Calculations on Al$_3$FeHfRh$_2$Zr$_2$ (Amm2, No. 38) with DFT (r2SCAN) yield a G-modulus of 56.0 GPa, a modulus of elasticity in tension of 149 GPa, a negative ratio of transverse to axial strain of 0.33, a density of 7.76 g/cm^3, a K of 145 GPa and a universal elastic anisotropy index of 1.3. With DFT (r2SCAN), we obtain for AlW (Fd$\bar{3}$m, No. 227) a mean atomic volume of 15.0 Å³ per atom. Calculations on a neutral vacancy on the Ga sublattice (V$_{\mathrm{Ga}}$) (site 1 of 2) in Al$_2$BaGa$_2$Sr (P4mm, No. 99) (24-atom simulation cell, with respect to the elemental phases) with rMS-RPBEl (remark: doubtful: it includes the strain energy of another functional's geometry) yield a ΔE$_f$ of 1.99 eV. With DFT (r2SCAN), we obtain for Y2IrIn (P4/mmm) an average partial charge on yttrium by Bader partitioning of 1.59 e, an average partial charge on iridium by Bader partitioning of -2.06 e and an average partial charge on indium by Bader partitioning of -1.13 e. Calculations on Ba4ZrTi3O12 (I4mm) with DFT (r2SCAN) yield an average high-frequency dielectric constant ε$_∞$ of 5.28. With DFT (r2SCAN), we obtain for CCuNS (P6$_3$mc, No. 186) (+1% isotropic strain within the (10$\bar{1}$0) plane) a mean atomic volume of 17.1 Å³ per atom. In the lab, unstrained CCuNS (Pbca) shows a volume of 16.53 Å³/atom (diffraction). With r2SCAN+D3(BJ), we obtain for PtS$_4$Se$_2$Sn$_2$ (C2/m, No. 12) (-1% isotropic strain within the (100) plane) a ΔE vs. the undeformed cell of 1.030 meV per atom and a mean in-plane normal stress in the tension-positive convention of -0.736 GPa. Calculations on Ca2MgPd4Si3 (P-4m2) with DFT (r2SCAN) yield an unscreened intraband plasma energy of 4.89 eV, a minimum unscreened plasma energy over polarizations of 4.29 eV, a lowest volume plasmon energy E$_p$ of 13.17 eV, a Q$_{LSP}$ (−ε′/ε″) at 633 nm of 0.92, a solar absorptance of an opaque sample of 32 % and a daylight transmission at 10 nm thickness of 43 %. Calculations on CuGa$_5$S$_8$ (C2, No. 5) with DFT (r2SCAN) yield a density of 3.84 g/cm^3, a decomposition energy (negative if stable) of -3 meV per atom and an E$_{coh}$ of 3.77 eV atom⁻¹. With DFT (r2SCAN), we obtain for AlO$_6$Sr$_2$V (Fm$\bar{3}$m, No. 225) a magnetization M of 0.00 μB/atom. With DFT (r2SCAN), we obtain for C9Cl5N (P-1) a one-third of the trace of the high-frequency dielectric tensor of 3.164 and a long-wavelength index of refraction (isotropic average) of 1.779. With DFT (PBEsol), we obtain for AuCu$_2$PdSn$_2$ (I4mm, No. 107) (1/1 superlattice) a mean atomic volume of 17.0 Å³ per atom. Calculations on In$_3$LaPt (I4mm, No. 107) (-2% isotropic strain within the (001) plane) with PET-OMAD-S (machine-learned potential) yield a mean atomic volume of 23.7 Å³ per atom. Calculations on F on S's site in Sr4SeS3 (C2/m) (site 4i at 0.25 0 0.75) with r2SCAN+rVV10 with HSE06 band edges yield an E(+/0) - E$_{VBM}$ of 3.14 eV and an E$_{CBM}$ - E(+/0) of 0.14 eV. Calculations on InLa$_2$Ni$_9$ (Cmmm, No. 65) with r2SCAN + SOC yield an orbital moment μ$_L$ of La for spins parallel to the c axis of -0.003 μB. With hybrid DFT (HSE06), we obtain for Rb3CrV2O8 (P-3m1) a calculated minimum direct band gap of 4.28 eV. With r2SCAN+rVV10, we obtain for Y8Ge3SbTe4 (R-3m) a mean atomic volume of 27.9 Å³ per atom. With r2SCAN+rVV10, we obtain for Ta2NbMoS8 (Pmm2) a Ta 5d PDOS per atom integrated over occupied states of 3.8, a Nb 4d PDOS per atom integrated over occupied states of 4.0, a Mo 4d PDOS per atom integrated over occupied states of 5.1, a normalized first moment of the occupied Mo 4d projected density of states about E$_F$ of -2.89 eV, a S 3p PDOS per atom integrated over occupied states of 4.4 and a normalized first moment of the occupied S 3p projected density of states about E$_F$ of -3.13 eV. Calculations on AsPRh$_3$ (I2$_1$2$_1$2$_1$, No. 24) with DFT (LDA) yield an electronic density of states near the Fermi level (within about 0.4 eV) of 0.566 states/eV per atom. With DFT (r2SCAN), we obtain for AgF$_6$Fr (R$\bar{3}$m, No. 166) a principal EFG component V$_{zz}$ at the Fr site of -5.33 ×10²¹ V/m², a η$_Q$(Fr) of 0.00, a principal EFG component V$_{zz}$ at the Ag site of 0.45 ×10²¹ V/m², a η$_Q$(Ag) of 0.00, a principal EFG component V$_{zz}$ at the F site of 30.3 ×10²¹ V/m² and a η$_Q$(F) of 0.04. With r2SCAN+rVV10, we obtain for AuSe$_4$Sn$_5$ (I4/mmm, No. 139) a ΔH$_f$ of -0.35 eV atom⁻¹. Calculations on ScCo2GeC (Cmcm) with DFT (r2SCAN) yield a ρ × λ (worst axis) of 28.0 ×10⁻¹⁶ Ω m². With r2SCAN+rVV10 with HSE06 band edges, we obtain for the In2Se3-oct/InSe vdW heterojunction a CBO (In$_2$Se$_3$-oct − InSe) of -1.21 eV. With DFT (r2SCAN), we obtain for BaGaSn$_3$ (I4mm, No. 107) an unscreened intraband plasma energy of 5.72 eV, a minimum unscreened plasma energy over polarizations of 1.63 eV, a lowest volume plasmon energy E$_p$ of 11.70 eV, a solar absorptance of an opaque sample of 36 %, a daylight transmission at 10 nm thickness of 18 % and a spectral width of the hyperbolic regime of 0.53 eV.